Computed values

Calculations on Y2Co15Ni2 [#166] with r2SCAN meta-GGA yield a V_zz(Y) of 3.09 ×10²¹ V/m², an Y-site field-gradient asymmetry parameter of 0.00, a V_zz(Ni) of -0.34 ×10²¹ V/m², a Ni-site field-gradient asymmetry parameter of 0.00, a size of the Ni NMR quadrupolar coupling C_Q of 1.35 MHz and a frequency of the uppermost Ni NQR line of 0.675 MHz.
With rVV10, we obtain for ScTeSe4 [#12] a DOS near E_F (about ±0.2 eV) of 0.523 states/eV per atom, a shear modulus (VRH average) of 10.00 GPa, a VRH-averaged elastic modulus E of 27.49 GPa and a VRH Poisson's ratio of 0.374.
In experiments on NbCo2Al (Fm-3m), the ordered moment is 0.67 μB (for Co). With LDA+SOC, we obtain for Heusler NbCo2Al a DOS near E_F (about ±0.2 eV) of 0.753 states/eV per atom, a maximum spin magnetic moment on a single atom of 0.829 Bohr magnetons and a magnitude of the largest atomic orbital magnetic moment of 0.031 Bohr magnetons.
With r2SCAN+rVV10, we obtain for BaAtF [#129] a conduction-band effective mass parallel to the ab plane of 0.37 m_e and an effective electron mass in the c direction of 1.1 m_e.
With r2SCAN meta-GGA, we obtain for DyNiBi [F-43m] (at 300 K) a κ_L of 10 W/m·K, an isotopically pure κ_ph of 11 W/m·K, a lattice thermal conductivity at a crystallite size of 100 nm of 7.0 W/m·K, a lattice heat diffusivity of 5.8 mm²/s, an isochoric heat capacity Cv of 1.81 MJ/(m³ K) and a heat-capacity-weighted phonon–phonon linewidth in per cent of frequency of 0.75.
Calculations on a F vacancy in ZnSnF6 [#148] (at the defect's most favorable μ limit) with r2SCAN with HSE06 band edges yield a formation energy (charge +1, Fermi level at VBM) of -2.99 eV, a formation energy (charge 0, Fermi level at VBM) of 1.62 eV and a formation energy (charge -1, Fermi level at VBM) of 6.53 eV.
With r2SCAN meta-GGA, we obtain for Y4GaGe3 [#25] (remark: metallic, and in good metals electrons carry most of the heat) a Wiedemann–Franz estimate of κ_e at T = 300 K of 22 W/m·K, a Pugh ratio (K/G) of 1.38, a longitudinal wave velocity of 5.30 km s⁻¹, a transverse acoustic velocity of 3.22 km s⁻¹, a mean acoustic wave velocity of 3.55 km s⁻¹, a Debye temperature T_D of 372 K and a minimum phonon thermal conductivity of 0.81 W/m·K.
Calculations on MoCrNiRh [#47] with r2SCAN meta-GGA yield a bare conduction-electron plasma energy E_p of 5.19 eV, a lowest of the three principal unscreened plasma energies of 4.72 eV, an energy of the lowest-lying plasmon of 9.43 eV, a solar energy absorption of an opaque layer of 34 %, a visible light transmittance of a 10 nm film of 9 % and a spectral extent of optical hyperbolicity of 0.00 eV.